Simulation summary

DD-r2SCANH run on SrRb₂F₂I₂ (space group I4/mmm) finished: calculated minimum direct energy gap = 6.648 eV
HSEsol run on GaSr₂SiP (space group P2₁/m) finished: calculated minimum direct energy gap = 0.998 eV
LDA run on ilmenite NbLiO₃, -1% biaxial strain in the (11-20) plane finished: calculated minimum direct energy gap = 3.989 eV; vs measured: unstrained NbLiO3 (R3c): smallest direct gap = 4.0 eV (single crystal, 298 K, direct transition)
revTPSS run on ScAcTeO₆ (space group P312), -1% uniaxial strain along [0001] finished: calculated minimum direct energy gap = 3.121 eV
evGW0@PBEsol run on Al₄BP₅ (space group R3m) finished: calculated minimum direct energy gap = 2.047 eV
DD-RSH-CAM run on BI₃ (space group P6₃/m), at 2 GPa finished: calculated minimum direct energy gap = 4.337 eV
r2SCAN run on CaHfPb2O6 (space group P4mm), on the lattice of BaHfPb2O6 finished: calculated minimum direct energy gap = 1.940 eV
HSE06 run on MgBaAsF (space group P4/nmm) finished: calculated minimum direct energy gap = 2.199 eV
r2SCAN run on Zn₃SSe₂ (space group I4̄m2) finished: calculated minimum direct energy gap = 2.062 eV
PBE0 run on ScSbO₃ (space group R3m) finished: calculated minimum direct energy gap = 5.475 eV
PBEsol0+SOC run on Sr₄Ba₃O₇ (space group Immm), -1.2% uniaxial strain along [001] finished: calculated minimum direct energy gap = 4.424 eV
HSE06 run on BeCaSe₂ (space group I4̄2d) finished: calculated minimum direct energy gap = 3.272 eV
SCAN+rVV10 run on In₂NaI₃ (space group Immm), -3% biaxial strain in the (010) plane finished: calculated minimum direct energy gap = 2.004 eV
HSE06 run on Hf₃Si₅C₈ (space group P3m1) finished: calculated minimum direct energy gap = 1.337 eV
r2SCAN run on SnSc₄O₈ (space group C2/m) finished: calculated minimum direct energy gap = 4.212 eV
HSE06 run on stannite ZnCu₂GeSe₄, +2% biaxial strain in the (001) plane finished: calculated minimum direct energy gap = 0.814 eV, strain energy Es = 4.320 meV atom⁻¹, average in-plane stress (tensile positive) = 1.541 GPa; vs measured: unstrained ZnCu2GeSe4 (I-4): band gap = 1.38 eV (powder, diffuse reflectance)